We ran PET-MAD-S 1.6+D3(BJ) (machine-learned potential) on C7H4BrNO [P21] (at 1 GPa) and found that its volume is 11 Å³/atom. As measured, C7H4BrNO (P21) at ambient pressure has a volume of 11.71 Å³/atom (100 K, diffraction).
We ran r²SCAN+rVV10 on SrGe<sub>2</sub>S<sub>2</sub> [P-3m1] and found that its bulk modulus is 51 GPa.